DFT results

1. Cu5Ge (C2/m), (100) surface, 11.4 Å film: DFT (LDA) work function 4.6 eV
2. TlMn(CO3)2 (P-1): r²SCAN+U net moment 0.0 μB per atom
3. roquesite (copper indium sulfide): vdW-DF3-opt2 computed band gap 0.0 eV [experiment: band gap = 1.55 eV (bulk)]
4. Ni2PdO4 (Cmmm): r²SCAN+U volume 11 Å³ per atom
5. cesium bismuth telluride (C2/m): r²SCAN+rVV10 mean Bader basin volume (Cs) 40.6 Å³, mean Bader basin volume (Bi) 28.4 Å³, mean Bader basin volume (Te) 42.3 Å³
6. Zr2RhIr3Si4 (P-4m2): DFT-r2SCAN unscreened plasma energy of free electrons 3.72 eV, least unscreened plasma energy over polarisations 2.51 eV, lowest plasmon 21.48 eV, sunlight absorbed by an opaque piece 48 %, daylight through a 10 nm film 24 %, width of hyperbolic range 0.00 eV
7. NOClF4 (I4cm), at 3 GPa: HSE06+D3 computed smallest direct gap 3.895 eV
8. orthorhombic Ru4Si3(010) on rhombohedral CaPtF6(01-12): r²SCAN+rVV10 shortest distance across 2.02 Å, interface dipole -0.477 eV
9. KRhSnO4 (Imma): DFT-HSE06 computed least direct gap 3.16 eV, computed band gap with spin-orbit coupling 3.08 eV, computed least direct gap with spin-orbit coupling 3.14 eV
10. Ca2CuGa3Al4 (P-4m2): DFT-PBEsol volume 19 Å³ per atom
11. tetragonal strontium molybdate, r²SCAN-relaxed geometry: HISS computed least direct gap 5.97 eV
12. cubic Cu3VS4(100) on cubic K3OI(100): r²SCAN+rVV10 shortest distance across 1.80 Å
13. CaCu4Zn8 (I4/mmm): DFT-r2SCAN colour CIELAB (L*) 89, colour CIELAB (a*) -1, colour CIELAB (b*) 6, colour CIELAB (C*) 6
14. Na2SrCeTe4 (P2/m): r²SCAN+rVV10 electrons per atom (filled shells, Ce 5d) 2.1, electrons per atom (filled shells, Ce 4f) 1.1, band centre from the valence band top (filled shells, Ce 4f) -0.60 eV, electrons per atom (filled shells, Te 5s) 1.8, band centre from the valence band top (filled shells, Te 5s) -9.73 eV, electrons per atom (filled shells, Te 5p) 4.9
15. Zr3TiN (Pm-3m): DFT-r2SCAN states at the Fermi level 0.58 per eV per atom
16. calcium metagermanate wollastonite, Co on the Ge site: r²SCAN, against HSE06's band edges defect's donor level, below the conduction-band bottom 4.39 eV, defect's acceptor level, above the valence-band top 2.69 eV, defect's deepest level, from the nearer band edge 2.69 eV
17. silver lanthanum molybdate (I-4): DFT-HSE06 computed band gap 4.0 eV
18. tetragonal YOF (P4/nmm): DFT-HSE06 computed least direct gap 6.89 eV [experiment: YOF (R-3m): band gap = 7.2 eV (powder)]
19. VMnRuGa (P4mm): r²SCAN with spin–orbit coupling orbital moments (spins along c, V) 0.008 μB, orbital moments (spins along a, V) -0.013 μB
20. half-Heusler titanium nickel tin (F-43m), temperature: 300, grain: 1: Boltzmann equation in r²SCAN+rVV10 mean lattice thermal conductivity at 300 K by the Boltzmann equation in r2SCAN 18.59 W/(m K), lattice thermal conductivity in its worst direction at 300 K by the Boltzmann equation in r2SCAN 18.59 W/(m K), ratio of the best direction's lattice thermal conductivity to the worst's at 300 K by the Boltzmann equation in r2SCAN 1.00, mean width of the phonons, as a share of their frequency, at 300 K by the Boltzmann equation in r2SCAN 0.50 %, share of the lattice thermal conductivity that is tunnelling between modes at 300 K by the Boltzmann equation in r2SCAN 0.00 %, mean lattice thermal conductivity in grains of 1 nm at 300 K by the Boltzmann equation in r2SCAN 0.610 W/(m K) [experiment: thermal conductivity = 7 W/(m K) (half-Heusler, 298 K, cast, total)]
21. (10-10) WTc3 surface (P63/mmc): DFT-r2SCAN work function 4.5 eV
22. Ta3Nb2B6 (Cmmm): DFT-r2SCAN elastic constant (C44) 251 GPa, elastic constant (C55) 264 GPa, elastic constant (C66) 212 GPa
23. TaVC2 (R-3m): DFT-r2SCAN wavelength (dip in reflectance) 430 nm, reflectance (dip in reflectance) 40 %
24. Na3NpO4(OH)2 (Fdd2): DFT-r2SCAN elastic constant (C11) 56.2 GPa, elastic constant (C12) 17.8 GPa, elastic constant (C13) 40.3 GPa, elastic constant (C22) 70.6 GPa, elastic constant (C23) 28.2 GPa, elastic constant (C33) 83.9 GPa
25. Y2NiIrAl (Imm2): DFT-r2SCAN states at Fermi level with spin-orbit coupling 0.73 per eV per atom, cohesive energy with spin-orbit coupling 5.30 eV/atom
26. Sc3Ir2Zn (P4/mmm), iridium-193 Mössbauer spectra: DFT-r2SCAN isomer shift against Ir metal (Ir) 1.28 mm/s
27. FePtNi14 (Amm2), -2.25% biaxial strain parallel to (100): PBEsol+DMFT largest lasting moment of a d shell in the paramagnet 2.467 μB, largest instantaneous moment of a d shell 2.729 μB
28. defect chalcopyrite zinc gallium selenide (I-4): DFT-HSE06 energy of formation -0.8 eV per atom
29. La2Ni4IrGe3 (P-4m2): DFT-r2SCAN magnetisation 0.053 T, spin polarisation at Fermi level -17 %
30. CeOsGe3 (I4mm): DFT-r2SCAN electrons per atom (filled shells, Ce 5d) 2.1, band centre from the Fermi level (filled shells, Ce 5d) -2.88 eV, electrons per atom (filled shells, Ce 4f) 1.2, band centre from the Fermi level (filled shells, Ce 4f) -0.40 eV, electrons per atom (filled shells, Os 5d) 7.2, band centre from the Fermi level (filled shells, Os 5d) -2.69 eV
31. SrCaF4 (R-3m), vacancy on the Sr sublattice: DFT-HSE06 (remark: further charges may be stable) transition level above valence band (+1/0) 0.58 eV, transition level below conduction band (+1/0) 8.46 eV, transition level above valence band (0/-1) 1.37 eV, transition level below conduction band (0/-1) 7.66 eV, transition level above valence band (-1/-2) 1.85 eV, transition level below conduction band (-1/-2) 7.19 eV
32. HoPO4 (I41/amd): SCAN isotropic shear modulus 52.9 GPa, isotropic Young's modulus 142 GPa, isotropic Poisson's ratio 0.344, elastic constant C11 276 GPa, elastic constant C12 28.9 GPa, elastic constant C13 108 GPa [experiment: Young's modulus = 170 GPa (polycrystal, 98% dense), Poisson's ratio = 0.299 (polycrystal, 98% dense)]